| Crystal | Symmetry | Theory | Heat capacity C_v at 50 K [J/(mol K)] | Heat capacity C_v at 100 K [J/(mol K)] | Heat capacity C_v at 200 K [J/(mol K)] | Heat capacity C_v at 298 K [J/(mol K)] | Heat capacity C_v at 600 K [J/(mol K)] | Heat capacity C_v at 1000 K [J/(mol K)] | experiment |
|---|---|---|---|---|---|---|---|---|---|
| Ba3(PO4)2 | R-3m | r2SCAN | 61 | 126 | 192 | 231 | 289 | 309 | - |
| trigonal Pb2Bi2Te5 | P-3m1 | r2SCAN+rVV10 | 146.7 | 198.9 | 217.8 | 221.4 | 224.1 | 224.1 | - |
| YGeF7 | P21/c | r2SCAN | 29.7 | 82.8 | 150.3 | 181.8 | 211.5 | 219.6 | - |
| orthorhombic Co2Mn3O8 | Pmn21 | r2SCAN+U | 18 | 70 | 170 | 231 | 295 | 313 | - |
| ε-indium sulfide (In2S3) | - | r2SCAN | 33.5 | 71.5 | 105.0 | 115.0 | 122.0 | 124.0 | In2S3 (I41/amd): heat capacity = 118 J/(mol K) (298.15 K) |
| CaV3O7 | Pnma | r2SCAN+U | 25 | 78 | 156 | 200 | 249 | 264 | - |
| triclinic MgMnF5 | P-1 | r2SCAN+U | 23.8 | 65.8 | 119.0 | 142.8 | 165.2 | 170.8 | - |
| triclinic Cu4NiSi2S7 | P1 | r2SCAN | 77 | 165 | 266 | 304 | 337 | 344 | - |
| orthorhombic Ga2GeO5 | Pnnm | r2SCAN | 18.4 | 56.0 | 111.2 | 143.2 | 180.8 | 192.0 | - |
| orthorhombic TiW3 | Immm | r2SCAN | 22.0 | 59.2 | 86.0 | 93.2 | 98.0 | 99.2 | - |
| DyNi4Cd | F-43m | r2SCAN | 40.8 | 96.6 | 132.6 | 141.6 | 147.6 | 148.8 | - |
| garnet-type Li3Nd3W2O12 | - | r2SCAN | 56 | 142 | 288 | 374 | 460 | 484 | - |
| orthorhombic CoFeCrO4 | Imma | r2SCAN+U | 10.5 | 42.0 | 100.1 | 130.9 | 161.7 | 169.4 | - |
| monoclinic KPrPdO3 | C2/m | r2SCAN | 28.2 | 67.8 | 109.8 | 127.2 | 142.8 | 147.0 | - |
| molybdenum trioxide-II (MoO3) | - | r2SCAN+rVV10 | 10.4 | 30.4 | 57.6 | 71.6 | 89.6 | 95.6 | MoO3 (Pnma): heat capacity = 74.98 J/(mol K) (298 K) |
| cubic ZnMnCr4Se8 | F-43m | r2SCAN | 87 | 210 | 301 | 326 | 343 | 347 | - |
| monoclinic Cu2Al2TeS3 | C2 | r2SCAN | 49.6 | 102.4 | 156.8 | 177.6 | 193.6 | 197.6 | - |
| monoclinic PtGe2Te2S2 | C2/m | r2SCAN+rVV10 | 53.2 | 110.6 | 151.9 | 163.8 | 171.5 | 173.6 | - |
| orthorhombic SrV3O7 | Pnma | r2SCAN+U | 32 | 85 | 160 | 201 | 250 | 264 | - |
| tetragonal YScO2S | P4mm | r2SCAN | 14.5 | 44.5 | 83.0 | 101.0 | 117.5 | 122.0 | - |
| α-bismuth (Bi) | - | r2SCAN+rVV10 | 17.4 | 22.5 | 24.3 | 24.6 | 24.9 | 24.9 | heat capacity = 25.52 J/(mol K) (α-As type, 298 K) |
| orthorhombic C2H6N4O4PRb | Fdd2 | r2SCAN+rVV10 | 50 | 97 | 158 | 209 | 306 | 365 | - |
| orthorhombic barium peroxide (BaO2) | Pnma | r2SCAN | 18.9 | 41.1 | 58.2 | 64.2 | 71.1 | 73.2 | BaO2 (I4/mmm): heat capacity = 16.1 cal/(mol K) (298.15 K) |
| α-magnesium chloride (MgCl2) | R-3m | r2SCAN+rVV10 | 14.4 | 39.3 | 61.8 | 68.4 | 73.2 | 74.1 | heat capacity = 71.4 J/(mol K) (298.15 K, evaluated compilation) |